Computed values

Calculations on HoMn2Si2 (No. 139) with r2SCAN yield a ΔH_f of -0.64 eV per atom. With r2SCAN with HSE06 band edges, we obtain for Ge_Sb in IrSb2 (No. 14) (site 4e at 0.16 0.64 0.32, in the growth that favours it most) a formation energy (E_F = E_g/2) of 0.13 eV. With HSEsol, we obtain for AgHg2InSe4 (Cm) a ΔH_f of -0.40 eV per atom. With r2SCAN+rVV10, we obtain for C20H17GeN (No. 2) a distance to the convex hull of 196 meV/atom, an atomisation energy per atom of 5.16 eV per atom and a ρ_calc of 1.48 g cm⁻³. Calculations on geikielite (MgTiO3) with revPBE+D3 yield an incompressibility of 169 GPa. Measurements on it find a bulk modulus of 161 GPa (single crystal, high-pressure single-crystal X-ray diffraction). With r2SCAN, we obtain for LaAu3Zn4 (P4/mmm) a DOS at the Fermi level (SOC included) of 0.43 per eV per atom. With HSEsol, we obtain for OsN2 (Pnnm) a volume per atom of 8.7 Å³ per atom. With r2SCAN, we obtain for Ba2BiRuO6 (P63/mmc) a volume per atom of 16.1 Å³ per atom. In experiments on Ba2BiRuO6 (Cmcm), the volume is 15.85 Å³/atom (293 K, diffraction). With HSE06, we obtain for the (0 1 1) surface plane of FeS6F2 (No. 2) (S termination above S and F, from the bulk band edges) a surface IP of 5.74 eV. With r2SCAN+rVV10, we obtain for the Au (111)/CeO2 (111) interface an interfacial spacing d of 2.38 Å. Calculations on Mg2Sn5 (No. 59) with r2SCAN yield an average partial charge on magnesium by Bader partitioning of 1.49 e and an average partial charge on tin by Bader partitioning of -0.59 e. With r2SCAN, we obtain for a dilute Cr impurity in Ti3SiC2 MAX phase (remark: it replaces Ti) a ΔH_sol at saturation of 0.72 eV, a ΔV of -4.0 Å³ per solute atom and a solute magnetic moment of 1.8 μB. Calculations on TaNbO5 (No. 62) with r2SCAN shifted to the HSE06 gap yield a refractive index extrapolated to infinite wavelength of 1.94, an electronic part of the relative permittivity (ε_el) of 3.76, a n(589 nm) of 2.00, an optical birefringence (λ → ∞) of 0.036, a birefringence value (Δn) at λ = 589 nm of 0.039 and a reciprocal dispersive power of 21. Calculations on MgF2 (No. 141) (at 300 K) with r2SCAN yield a lattice thermal conductivity along the a axis of 19 W/m-K, a lattice contribution to the b-axis thermal conductivity of 19 W/m-K and a phonon thermal conductivity parallel to c of 9.9 W/m-K. In the lab, MgF2 (P42/mnm) shows a thermal conductivity of 21 W/(m K) (single crystal, in the basal plane) and a thermal conductivity of 30 W/(m K) (single crystal, along c). Calculations on Cd8Te7Se (No. 216) (at 300 K) with r2SCAN+rVV10 yield a κ_L of 3.7 W/m-K, an isotopically pure lattice thermal conductivity of 3.8 W/m-K, a lattice thermal conductivity κ_L for 100 nm grains of 1.9 W/m-K, a lattice contribution to the thermal diffusivity of 3.1 mm²/s, a constant-volume volumetric heat capacity ρc_v of 1.19 MJ/(m³ K) and a heat-capacity-weighted mean anharmonic linewidth relative to frequency (%) of 2.9. With r2SCAN, we obtain for HfFe (No. 221) a 11 component of the elastic stiffness tensor in Voigt notation of 301 GPa, a 12 component of the elastic stiffness tensor in Voigt notation of 84.9 GPa and a 44 component of the elastic stiffness tensor in Voigt notation of 71.9 GPa. Calculations on C16H40As2N2Se6 (No. 2) with r2SCAN+rVV10 yield a distance to the convex hull of 67 meV/atom, an atomisation energy per atom of 3.93 eV per atom and a ρ_calc of 2.13 g cm⁻³. Calculations on Ag4SF4 (No. 12) with r2SCAN yield a nearest-neighbour Ag–F distance of 2.19 Å and a nearest-neighbour Ag–S distance of 2.44 Å. With HSE06, we obtain for RbLuBeS3 (Cmcm) a theoretical band gap of 3.61 eV. Calculations on Sc4As3Te (No. 166) with PBEsol yield a ρ_calc of 5.29 g cm⁻³, an E_compound − E_competing phases of 2 meV/atom and a Fermi-level density of states of 0.27 per eV per atom. Calculations on ZnIn2Te4 (P-42m) with r2SCAN+rVV10 yield an elastic shear modulus of 18.2 GPa, an elastic modulus of 46.5 GPa, a Poisson's ratio σ of 0.28, a ρ_calc of 5.71 g cm⁻³, a bulk modulus B of 34.6 GPa and an elastic anisotropy index Aᵁ of 0.89. When ZnIn2Te4 (defect chalcopyrite, I-4) is measured, the density is 5.83 g/cm³. Calculations on Mg4IrRhSn2 (No. 187) with PET-OMAD-S (machine-learned potential) yield a volume per atom of 18.8 Å³ per atom. With PBEsol, we obtain for MnGa2 (P4/mmm) a volume per atom of 15.5 Å³ per atom. Calculations on NbV2W3Mo6 (Cmmm) with r2SCAN yield a ΔH_f of -0.06 eV per atom.